Computed values

| Crystal | Symmetry | Case | expt. | Theory | Remark | Result |
|---|---|---|---|---|---|---|
| C6H10NNaO9S | P-1 | - | - | r²SCAN+rVV10 | - | ⟨q_Bader⟩(Na) 0.90 e; ⟨q_Bader⟩(C) 0.14 e; ⟨q_Bader⟩(O) -1.14 e; ⟨q_Bader⟩(N) 0.31 e; ⟨q_Bader⟩(H) 0.48 e; ⟨q_Bader⟩(S) 3.41 e |
| FePtNi10 | C2/m | under uniaxial strain of -2.4% in the [010] direction, other dimensions fixed | - | r²SCAN+rVV10 | - | density of states within about 0.4 eV of the Fermi energy 0.935 states/eV per atom; spin polarisation of the electronic states near the Fermi level -69.60 %; maximum spin magnetic moment on a single atom 3.222 μ_B |
| barite-type BaBeF4 | - | mobile holes (h⁺) | - | HSE06 + SOC | The holes are so heavy that they may hop rather than move in bands, which the calculation assumes | S (600 K, doping 1e+18 cm⁻³) 907 μV/K; S (600 K, doping 1e+19 cm⁻³) 709 μV/K; S (600 K, doping 1e+20 cm⁻³) 510 μV/K; S (600 K, doping 1e+21 cm⁻³) 312 μV/K |
| Gd3Ni6Sn2(110) | Im-3m | - | - | DFT-r2SCAN | - | specific surface energy 1.1 J m⁻² |
| Sr6ScGa(BO3)6 | R-3 | - | - | DFT-r2SCAN | - | bulk elastic modulus 97 GPa |
| Al4SbAs3 | P-43m | Si replacing Al (Si_Al), under the most favorable growth conditions for the defect | - | r²SCAN+rVV10 with HSE06 band edges | - | formation energy at the VBM for charge state +1 -0.08 eV; formation energy at the VBM for charge state 0 1.25 eV |
| EuIr2Ge2 | I4/mmm | - | - | DFT-r2SCAN | - | Eu-projected spin moment magnitude from a calculation with spin-orbit coupling 6.72 μ_B; total spin magnetic moment with spin-orbit coupling 6.89 μB per formula unit |
| Ta6O | C2/m | - | - | DFT-r2SCAN | - | electronic DOS at the Fermi energy 0.52 per eV per atom |
| HgCdPCl | Pna21 | - | - | r²SCAN+rVV10 | - | shear elastic modulus 7 GPa; Young's modulus E 18 GPa |
| gray As | R-3m | - | bulk modulus 41.2 GPa (single crystal, single-crystal X-ray diffraction in helium at room temperature) | SCAN | - | bulk elastic modulus 38 GPa |
| P21/c MoO2(100) on Pca21 HfO2(210), fit 2 | - | - | - | r²SCAN+rVV10 | - | shortest distance across the interface 2.01 Å; interface dipole (ID) -0.0833 eV |
| MgBeSi2P4 | I-4 | - | - | r²SCAN+rVV10 | - | formation energy -0.4 eV/atom |
| Sr2Cu2US5 | C2/m | - | - | DFT-r2SCAN | - | volume 22 Å^3/atom |
| wurtzite GaN | P63mc | Ge on Ga's site next to interstitial N | - | DFT-HSE06 | - | charge-state transition level (+1/+2) referenced to the VBM 1.15 eV; charge-state transition level (+1/+2) under the CBM 2.05 eV; charge-state transition level (0/+1) referenced to the VBM 1.81 eV; donor ionization energy (0/+1) 1.39 eV |
| CsRbGeBr4 | I4mm | - | - | r²SCAN+rVV10 | - | distance to the convex hull 25 meV/atom; cohesive energy of the solid 3.08 eV/atom; volumetric mass density 3.93 g/cm^3 |
| Rb6AlSb3 | P21/m | - | - | r²SCAN+rVV10 | - | specific heat at constant volume at 298 K 0.269 kJ/(kg K) |
| zircon-type HfSiO4 | - | S diffusing interstitially, q = -2 | - | DFT-r2SCAN | In r2SCAN a form with the displaced host atom further from the guest, or the host further rearranged, lies up to 0.7 eV below the lowest compact form | migration barrier along [0 0 1] 0.37 eV; three-dimensional diffusion barrier (upper limit) 0.50 eV |
| LiNbCu4 | F-43m | - | - | vdW-DF-cx | - | density of states within about 0.2 eV of the Fermi energy 0.688 states/eV per atom |
| Mg3Ru2RhSn3 | P-62m | - | - | DFT-r2SCAN | - | ruthenium 4d density of states at the Fermi energy per eV per ruthenium atom 0.85; rhodium 4d density of states at the Fermi energy per eV per rhodium atom 0.43; tin 5s density of states at the Fermi energy per eV per tin atom 0.066; tin 5p density of states at the Fermi energy per eV per tin atom 0.43 |
| melt-quenched amorphous GaO (atomic ratio Ga:O = 40:60) | - | interstitial N (N_i), mean across sites | - | DFT-HSE06 | this method failed its lab check; a learned potential made the glass | effective correlation energy U_eff at q = 0 0.54 eV; effective correlation energy U_eff at q = -1 0.39 eV; effective correlation energy U_eff at q = -2 -0.56 eV |
| Y7Co2Bi2 | Imm2 | - | - | DFT-r2SCAN | - | principal EFG component Vzz at the Co site 6.41 ×10²¹ V/m²; asymmetry parameter η of the Co EFG tensor 0.10; abs(CQ) for Co 65.1 MHz; highest Co NQR frequency 13.9 MHz |
| crystalline W gate electrode on a-HfO2, with 4.5 interfacial O atoms per nm² | - | - | - | r²SCAN with HSE06 band edges | a learned potential made the glass; doubtful | hole injection barrier 3.851 eV |
| Ca3FeN3 | P63/m | at 600 K | - | DFT-r2SCAN | - | force from third-order IFCs as % of that from second-order IFCs at classical thermal displacements 26; percentage contribution of four-phonon processes to the scattering of heat-carrying phonons 10; percentage of κ_lat carried by phonon coherences 13 |
| Y3Mg3Ag2Au | P-62m | - | - | DFT-r2SCAN | - | volume 23 Å^3/atom |
| Al2B4As3Sb3 | P3m1 | on the lattice of Ga2B4As3Sb3 | - | PET-MAD-S 1.6 (machine-learned potential) | - | lowest zone-centre optic mode frequency (negative when imaginary) 51.26 cm-1 |
| PtGeBi | P213 | - | - | DFT-r2SCAN | - | imaginary part of the dielectric constant due to interband transitions at 0.5 eV 162; imaginary part of the dielectric constant due to interband transitions at 0.75 eV 75; imaginary part of the dielectric constant due to interband transitions at 1 eV 42; imaginary part of the dielectric constant due to interband transitions at 1.25 eV 35; imaginary part of the dielectric constant due to interband transitions at 1.5 eV 30; imaginary part of the dielectric constant due to interband transitions at 2 eV 27 |
| Cu2HfTe2Se | C2/m | Cu-on-Hf antisite (Cu_Hf), under the most favorable growth conditions for the defect | - | r²SCAN with HSE06 band edges | further charges may be stable | formation energy with the Fermi level at midgap 1.01 eV |
| CuCd2GaTe4 | I-42m | - | - | HSE06 + SOC | - | thermopower of the undoped material at 600 K assuming DOS-proportional scattering -909 μV/K; thermopower of the undoped material at 900 K assuming DOS-proportional scattering -604 μV/K |
| melt-quenched amorphous Si-B-O-N (cation ratio Si:B = 79:21, N/(N+O) = 0.18) | - | - | - | r²SCAN+rVV10 | a learned potential made the glass | clamped-ion relative permittivity 2.40; static relative permittivity 4.30 |
| orthorhombic Fe3B | Pnma | (201) surface | - | DFT-r2SCAN | - | specific surface energy 2.7 J m⁻² |
| ScGa7N8 | Cm | native Ga interstitial (Ga_i) | - | r²SCAN with HSE06 band edges | further charges may be stable | 0–0 transition energy for hole capture starting from charge state +1 2.20 eV; reorganisation energy λ for hole capture by a centre of charge +1 0.92 eV; mean phonon energy of the q → q + 1 hole-capture transition with q = +1 49 meV; Huang–Rhys factor S (lower bound, hole capture, q = +1) 18.9; classical activation barrier to radiationless hole capture at a centre of charge +1 0.45 eV; luminescence peak if a centre of charge +1 captures a hole radiatively 1.28 eV |
| SrLa2PbO6 | R-3 | - | - | DFT-r2SCAN | - | CBM effective mass 0.65 m₀ |